[DFT-PBEsol] Zr4N2O5 [I4cm], -1% biaxial strain in the (110) plane: static dielectric constant = 26
[DFT-PBEsol] CdB2PbO6 [R-3, No. 148], biaxially strained by -1.2% in the (10-10) plane: static dielectric constant = 12
[DFT (r2SCAN)] RbAg3Te2 [P-3m1, No. 164], biaxially strained by -0.8% in the (0001) plane: static dielectric constant = 7
[DFT (r2SCAN)] Cu2Al2SeSTe2 [C2], +3% uniaxial strain along [010] (remark: doubtful): static dielectric constant = 10
[r²SCAN+U+rVV10 and HSE06] CrGe2F6 [C2/c, No. 15]: static dielectric constant = 7
[DFT (r2SCAN)] M'-LuTaO4 [P2/c], +2.4% biaxial strain in the (100) plane: static dielectric constant = 24; vs observed: unstrained LuTaO4 (M'-type fergusonite, P2/a, P2/c): static permittivity 16.2 (ceramic, 300 K, infrared reflectivity fit)
[r²SCAN+D4] rock-salt CaO [Fm-3m]: static dielectric constant = 14; vs observed: static permittivity 11.1 (infrared dielectric response)
[DFT (r2SCAN)] Pb3Zr2TiO9 [Cm, No. 8]: static dielectric constant = 91
[DFT (r2SCAN)] ordered Mg0.5Zn0.5Se0.5S0.5 [P1, No. 1], biaxially strained by -1.2% in the (001) plane: static dielectric constant = 9
[DFT (r2SCAN)] Li4Ga3Si3O12Cl [P-43n, No. 218]: static dielectric constant = 5
[DFT-PBEsol] Ca2BeN2 [I4/mmm, No. 139] (remark: doubtful): static dielectric constant = 15
[DFT (r2SCAN)] Cs2AgRhCl6 [P-3m1, No. 164], biaxially strained by +1% in the (10-10) plane: static dielectric constant = 6
[DFT-PBEsol] Rb2MgI3Cl [Immm]: static dielectric constant = 11
[DFT-PBEsol] ZnHfN2 [R-3m, No. 166]: static dielectric constant = 68
[r²SCAN+U and HSE06] pyrochlore Er2V2O7: static dielectric constant = 129
[r²SCAN+U and HSE06] Cs2TlFeF6 [Fm-3m, No. 225]: static dielectric constant = 12
[r²SCAN and r²SCAN+rVV10] ordered Mg0.4Cd0.6Te0.2S0.8 [I-4m2, No. 119]: static dielectric constant = 8
[DFT (r2SCAN)] HgGaAlTe2Se2 [C2, No. 5]: static dielectric constant = 13
[DFT-PBEsol] KLiNb2O6 [R3]: static dielectric constant = 15
[DFT (r2SCAN)] BaV2PdO8 [P-3, No. 147]: static dielectric constant = 12
[r²SCANh] TiPoO4 [Cmc21, No. 36]: static dielectric constant = 40
[r²SCAN and HSE06] PuF3 [P63/mmc, No. 194]: static dielectric constant = 13
[r²SCAN+rVV10] CaGa2O4 [Pna21]: static dielectric constant = 12; vs observed: CaGa2O4 (phase not stated): static permittivity 10.6 (ceramic, microwave frequency, sintered at 1275 C)
[DFT-PBEsol] Rb2KCu3P2 [R-3m, No. 166]: static dielectric constant = 13